First-principles data

Compound & Space group & Case & Functional & Remark & Result \\
\hline
monoclinic Y$_{5}$Zr & Cm, No. 8 & - & r2SCAN & - & yttrium 4d density of states at the Fermi energy per eV per yttrium atom 0.73; zirconium 4d density of states at the Fermi energy per eV per zirconium atom 1.05 \\
MnSnO3 & R-3c & - & HSE06 & - & computed E$_{gap}$ 2.51 eV \\
β-aluminum titanate & Cmcm, No. 63 & (100) biaxial strain, ε = +0.75% & HSE06 & - & computed E$_{gap}$ 4.78 eV \\
orthorhombic LaMg$_{5}$Ga$_{2}$ & Immm, No. 71 & - & PBEsol & - & formation energy -0.26 eV per atom \\
Sc4Pt2AuZn & R-3m & - & r2SCAN & - & volume 18.3 Å³/atom \\
monoclinic Sr$_{3}$CuIrO$_{6}$ & C2/c, No. 15 & (11$\bar{1}$) facet, top layer Sr, then Sr and 2 O & r2SCAN & - & specific surface energy 1.03 J/m^2 \\
tetragonal NiRhAl$_{2}$ & P4/mmm, No. 123 & - & the RPA on formation and cohesion (on r²SCAN's orbitals) & - & RPA formation energy -0.84 eV per atom; E$_{coh}$ (RPA) 4.93 eV per atom \\
Cu3Zn2Ga & Cmmm & - & r2SCAN & - & ρλ figure of merit along the worst transport axis 10.1 ×10⁻¹⁶ Ω m² \\
tetragonal NbTa$_{4}$ & I4/mmm, No. 139 & - & SevenNet-0 (machine-learned potential) & - & volume 18.3 Å³/atom \\
Mg12Ni23VO36 & Cm & pH: 7 & a Pourbaix diagram (r²SCAN+U, with tabulated energies of ions and oxides) & - & aqueous decomposition free energy ΔG$_{pbx}$ at 1.23 V and pH 7 0.26 eV per atom; fraction of non-O, non-H atoms dissolved or released as gas at pH 7 and 1.23 V 90 %; Pilling–Bedworth ratio for the O-containing solids formed at pH 7 and 1.23 V 0.2 \\
R-3m RbHoS2(0001) on P-3m1 SrMg2Bi2(0001) & - & - & r²SCAN+rVV10 with HSE06 band edges & 4f levels left out & conduction-band edge of the film above that of the substrate 2.86 eV \\
Ge$_{42}$Se$_{58}$ glass & - & - & r²SCAN+rVV10 & a learned potential made the glass & material density 4.529 g/cm³; Young's modulus E 22.251 GPa; mean coordination 2.820; mean bond distance 2.430 Å; formation energy -0.168 eV per atom \\
SnGe2Te3 & P-3m1 & - & r²SCAN+rVV10 & - & average Bader volume of Sn 24.9 Å^3; average Bader volume of Ge 20.4 Å^3; average Bader volume of Te 33.8 Å^3 \\
Sc6BBi2 & Fm-3m & - & r2SCAN & - & volume 22.1 Å³/atom \\
orthorhombic Hf$_{4}$Zr$_{2}$TiCrN$_{4}$ & Imm2, No. 44 & - & r2SCAN & - & N(E) within ~0.4 eV of E$_{F}$ 0.537 states/eV per atom; spin polarisation near the Fermi level 23.27 %; highest Γ-point phonon frequency of the simulation cell 540.4 1/cm; maximum site-projected spin moment 2.444 Bohr magnetons \\
perovskite-type TmRh3B & - & - & r2SCAN & - & thulium 5d density of states at the Fermi energy per eV per thulium atom 0.053; rhodium 4d density of states at the Fermi energy per eV per rhodium atom 0.97; boron 2p density of states at the Fermi energy per eV per boron atom 0.020 \\
monoclinic Sr$_{5}$YS$_{6}$ & C2/m, No. 12 & - & r²SCAN+rVV10 & - & ρλ figure of merit along the worst transport axis 45.1 ×10⁻¹⁶ Ω m² \\
tetragonal Rh$_{6}$BeAl$_{5}$ & P4/mmm, No. 123 & - & r2SCAN & - & bulk modulus 216 GPa \\
KLiYF5 & P21/c & Zr on Y's site, in the growth that favours it most & r²SCAN with HSE06 band edges & - & defect formation enthalpy with the Fermi energy at midgap -1.60 eV \\
MgO$_{6}$Pb$_{2}$U & P2$_{1}$/c & - & r2SCAN & - & shear elastic modulus 42.3 GPa; elastic modulus 109 GPa; transverse contraction ratio 0.29; D$_{calc}$ 9.09 g/cm³; inverse volume compressibility 80.5 GPa; universal anisotropy index A^U 0.86 \\
trigonal HfTi$_{2}$ZrN$_{4}$ & P3m1, No. 156 & - & LDA & - & computed E$_{gap}$ 0.00 eV \\
orthorhombic TiV$_{2}$Ga & Ama2, No. 40 & - & r2SCAN & - & stiffness coefficient c$_{44}$ 80.7 GPa; stiffness coefficient c$_{55}$ 62.8 GPa; stiffness coefficient c$_{66}$ 66.4 GPa \\
dolomite-type BaSn(BO$_{3}$)$_{2}$ & - & - & r2SCAN & without LO-TO splitting & top zone-centre optical mode 1239 1/cm \\
Cu in an interfacial interstitial site of the Ge-on-Si(110) heterostructure & - & 1.59×10¹⁴/cm² & HSE06 & another sort of site lies lower & energy of an interstitial in bulk Si relative to the main interface site -0.04 eV; interfacial interstitial energy relative to the main interface site 0.00 eV; energy at the substitutional site in the second Ge atomic layer relative to the main interface site 0.05 eV; energy of an interstitial in bulk Ge relative to the main interface site 0.27 eV \\